Simulation summary

Q: What does r2SCAN+rVV10 shifted to the HSE06 gap give for C<sub>12</sub>H<sub>10</sub>Br<sub>4</sub> (P-1, #2)?
A: The refractive index at 589 nm (at 23° from a) is 1.76, the refractive index at 589 nm (at 45° from c) is 1.86 and the refractive index at 589 nm (at 46° from c) is 2.00.

Task: estimate the DFT (r2SCAN) result for Ta<sub>5</sub>Ru<sub>6</sub>Rh (Immm, #71).
Answer: states at Fermi level with spin-orbit coupling 0.51 per eV per atom and cohesive energy with spin-orbit coupling 7.04 eV/atom

Q: What does r2SCAN+rVV10 with HSE06 band edges give for N incorporated on the P sublattice in monoclinic GeP (site 4i at 0.34 0 0.32, in the growth that favours it most)?
A: The formation energy with Fermi level in mid gap is 1.62 eV.

Task: estimate the r2SCAN+U result for KPuO3Cl (Cmcm).
Answer: other spins edge below the valence band top 0.04 eV and other spins edge above the conduction band bottom 0.41 eV

Experimentally, W (Im-3m) has a volume of 15.85 Å³/atom (diffraction).
Q: What does hybrid DFT (HSE06) give for W (I4/mmm, #139)?
A: The volume is 16.2 Å³ per atom.

In experiments on MnPd2 (orthorhombic, Pnma), the ordered moment is 4 μB (powder, for Mn, sample with 32 at% Mn, neutron diffraction).
Q: What does optPBE-vdW give for MnPd<sub>2</sub> (C2/m, #12)?
A: The density of states within about 0.2 eV of the Fermi level is 0.469 states/eV per atom and the largest spin moment on one atom is 3.870 μB.

Q: What does PBE0 give for a pair made of the Zr vacancy and Ti incorporated on the Zr sublattice in monoclinic ZrO<sub>2</sub> (P2<sub>1</sub>/c, #14) (remark: the host may rearrange around Ti_Zr–v_Zr(-2); Ti_Zr–v_Zr can rearrange into a lower defect; the host may rearrange around v_Zr(-2); v_Zr can rearrange into a lower defect)?
A: The binding energy (positive if they attract) (Ti_Zr(0) + v_Zr(-2) → Ti_Zr–v_Zr(-2)) is 0.62 eV.

Q: What does HSE06+D3 give for Mg2Ga2S5 (P-3m1)?
A: The calculated band gap is 2.54 eV.

Task: estimate the r2SCAN+rVV10 result for Au<sub>2</sub>Bi<sub>3</sub> (P2<sub>1</sub>/m, #11).
Answer: unscreened plasma energy of free electrons 5.26 eV, least unscreened plasma energy over polarisations 3.98 eV, lowest plasmon 10.52 eV, plasmonic quality −ε1/ε2 at 633 nm 0.79, sunlight absorbed by an opaque piece 27 % and daylight through a 10 nm film 22 %

Task: estimate the vdW-DF-cx result for Rh<sub>4</sub>AuCd<sub>3</sub> (P4/mmm, #123).
Answer: calculated band gap 0.00 eV

Q: What does DFT (r2SCAN) give for TiTe (Pnma, #62)?
A: The density is 6.37 g/cm³, the energy above competing phases is 44 meV/atom and the states at Fermi level is 0.54 per eV per atom.

Task: estimate the DFT (r2SCAN) result for Mg<sub>3</sub>Pd<sub>4</sub>Ga (I4/mmm, #139).
Answer: electrons per atom (filled shells, Pd 4d) 9.6, band centre from the Fermi level (filled shells, Pd 4d) -3.41 eV, electrons per atom (filled shells, Ga 4s) 1.3, band centre from the Fermi level (filled shells, Ga 4s) -7.08 eV, electrons per atom (filled shells, Ga 4p) 2.6 and band centre from the Fermi level (filled shells, Ga 4p) -3.53 eV

Task: estimate the r2SCAN with HSE06 band edges result for N incorporated on the As sublattice in ZnAs<sub>2</sub> (P4<sub>3</sub>2<sub>1</sub>2, #96) (site 8b at 0.0 0.98 0.87, in the growth that favours it most) (remark: further charges may be stable).
Answer: formation energy with Fermi level at valence band top (charge 0) 2.41 eV

Task: estimate the hybrid DFT (HSE06) result for BaAg2F6 (C2/c).
Answer: sizes of the largest moments within atomic spheres (Ag) 0.59 μB and sizes of the largest moments within atomic spheres (F) 0.13 μB

Task: estimate the RS-DDH result for Cs3RbAuI2Cl (Pm).
Answer: calculated smallest direct gap 5.285 eV

Task: estimate the MACE-MPA-0 (machine-learned potential) result for Cr<sub>2</sub>MoFe (Fm-3m, #225) (on the lattice of V2MoFe).
Answer: lowest optical phonon at the zone centre (negative if imaginary) 167.1 cm⁻¹

Q: What does r2SCAN+rVV10 with HSE06 band edges give for Pm on Cd's site in CdSiSb2 (I-42d) (in the growth that favours it most) (remark: further charges may be stable)?
A: The formation energy with Fermi level at valence band top (charge +1) is 1.91 eV, the formation energy with Fermi level at valence band top (charge 0) is 2.70 eV, the formation energy with Fermi level at valence band top (charge -1) is 3.46 eV, the formation energy with Fermi level at valence band top (charge -2) is 4.54 eV and the formation energy with Fermi level at valence band top (charge -3) is 5.71 eV.

Q: What does DFT (r2SCAN) give for the (131) surface of B33 HfPt (Cmcm)?
A: The surface energy is 1.99 J/m².

Q: What does DFT-LDA give for CaMgLi (I4mm, #107)?
A: The energy of formation is -0.05 eV per atom.

Q: What does r2SCAN + SOC give for hole transport in cubic CsK<sub>2</sub>Sb?
A: The highest power factor over relaxation time (300 K) is 25 ×10¹⁰ W/(m K² s), the highest power factor over relaxation time (600 K) is 41 ×10¹⁰ W/(m K² s) and the highest power factor over relaxation time (900 K) is 47 ×10¹⁰ W/(m K² s).

Task: estimate the the study of a defect (r2SCAN, against HSE06's band edges) result for Sb incorporated on the As sublattice in BeSnAsP (Cc, #9).
Answer: defect's formation energy in mid-gap, under the growth that favours it 0.37 eV

In the lab, Sr3CuIrO6 (C2/c) shows a saturation moment per atom of 0.05455 μB (chain structure of alternating CuO4 plaquettes and IrO6 octahedra, magnetization).
Q: What does DFT (r2SCAN) give for Sr<sub>3</sub>CuIrO<sub>6</sub> (C2/c, #15)?
A: The net moment is 0.00 μB per atom.

Q: What does DFT (PBEsol) give for CoCu2In2 (P3m1) (remark: without LO-TO splitting)?
A: The top optical phonon is 224 cm⁻¹.

Q: What does DFT (r2SCAN) give for Ba<sub>2</sub>Ge (Pnma, #62)?
A: The vibrational free energy (50 K) is 13 meV/atom, the vibrational free energy (100 K) is 3 meV/atom, the vibrational free energy (200 K) is -33 meV/atom, the vibrational free energy (298 K) is -81 meV/atom, the vibrational free energy (600 K) is -272 meV/atom and the vibrational free energy (1000 K) is -586 meV/atom.

Q: What does DFT (r2SCAN) give for Y<sub>5</sub>PtAg<sub>2</sub> (Pbam, #55)?
A: The field gradient Vzz (Ag) is 10.4 ×10²¹ V/m² and the field gradient's asymmetry (Ag) is 0.83.

Task: estimate the DFT (r2SCAN) result for LaFe<sub>2</sub>Ni<sub>3</sub> (P6/mmm, #191).
Answer: volume 14.9 Å³ per atom

Task: estimate the r2SCAN+rVV10 shifted to the HSE06 gap result for Ba5Bi2O2 (C2/m).
Answer: refractive index at long wavelengths 2.91, electronic permittivity 8.47, refractive index at 589 nm 3.77, birefringence at long wavelengths 0.206, birefringence at 589 nm 0.894 and onset of direct absorption at 1 per μm 1.51 eV

Task: estimate the DFT (r2SCAN) result for YIrGe (Pnma, #62).
Answer: mean Bader charge (Y) 1.72 e, mean Bader charge (Ir) -1.47 e and mean Bader charge (Ge) -0.25 e

Task: estimate the hybrid DFT (HSE06) result for a pair made of the Mg vacancy and F incorporated on the O sublattice in periclase (MgO).
Answer: binding energy (positive if they attract) (Fermi level at the valence band's top) 0.33 eV, binding energy (positive if they attract) (Fermi level at mid-gap) 1.45 eV, binding energy (positive if they attract) (Fermi level at the conduction band's bottom) 1.45 eV and binding energy (positive if they attract) (between neutral defects) 6.93 eV

Task: estimate the DFT (r2SCAN) result for LuAl (Pbcm, #57).
Answer: electrons per atom (filled shells, Lu 5d) 2.1, band centre from the Fermi level (filled shells, Lu 5d) -1.90 eV, electrons per atom (filled shells, Lu 4f) 14, band centre from the Fermi level (filled shells, Lu 4f) -4.96 eV, electrons per atom (filled shells, Al 3p) 2.3 and band centre from the Fermi level (filled shells, Al 3p) -2.62 eV

Q: What does PET-OMAD-S (machine-learned potential) give for Ag<sub>2</sub>SnAsS<sub>4</sub> (P1, #1)?
A: The volume is 19.4 Å³ per atom.

Task: estimate the DFT (r2SCAN) result for IrInGe (P4/nmm).
Answer: width of hyperbolic range 0.00 eV and mean interband ε2 from 800 to 2500 nm 33